{"compound": "thulium(III) sulfide (Tm2S3)", "space_group": "P2_1/m, no. 11", "method": "r²SCAN", "mean atomic volume [Å³/atom]": 22.1, "experiment": "volume 22.46 Å³/atom (diffraction)"}
{"compound": "Na2Al2SeS3", "space_group": "C2, no. 5", "method": "r²SCAN", "mean atomic volume [Å³/atom]": 23.4}
{"compound": "MgPtH4 (magnesium platinum hydride)", "space_group": "Immm, no. 71", "method": "SevenNet-0 (machine-learned potential)", "remark": "doubtful: it relaxed to a cell whose proportions differ from the given one's by over 8%", "mean atomic volume [Å³/atom]": 11.3}
{"compound": "W3MoS8 (tungsten molybdenum sulfide)", "space_group": "Imm2, no. 44", "system": "8 GPa", "method": "GFN1-xTB (tight binding)", "mean atomic volume [Å³/atom]": 15.6}
{"compound": "Bi2CuCoO6 (bismuth copper cobalt oxide)", "space_group": "C2/c, no. 15", "method": "r²SCAN+U+rVV10", "mean atomic volume [Å³/atom]": 12.3}
{"compound": "HfZrNb2V4Ge4", "space_group": "I4mm", "method": "HSE", "mean atomic volume [Å³/atom]": 15.8}
{"compound": "CrMnCoGa", "space_group": "F-43m", "method": "r²SCAN", "mean atomic volume [Å³/atom]": 12.8}
{"compound": "strontium orthoplumbate (Sr2PbO4)", "space_group": "P2_1/m, no. 11", "method": "r²SCAN", "mean atomic volume [Å³/atom]": 18.7, "experiment": "Sr2PbO4 (Pbam): volume 15.47 Å³/atom (diffraction)"}
{"compound": "CaLu2O4", "space_group": "Pnma", "method": "r²SCAN", "mean atomic volume [Å³/atom]": 13.1, "experiment": "volume 13.29 Å³/atom (diffraction)"}
{"compound": "Na2ScF5 (sodium scandium fluoride)", "space_group": "Cmcm, no. 63", "method": "r²SCAN", "mean atomic volume [Å³/atom]": 15.6}
{"compound": "Sc11ThN12 (scandium thorium nitride)", "space_group": "C2/m, no. 12", "method": "r²SCAN", "mean atomic volume [Å³/atom]": 12.0}
{"compound": "In5Ga2N7 (indium gallium nitride)", "space_group": "R3m, no. 160", "method": "GGA-PBEsol", "mean atomic volume [Å³/atom]": 14.3}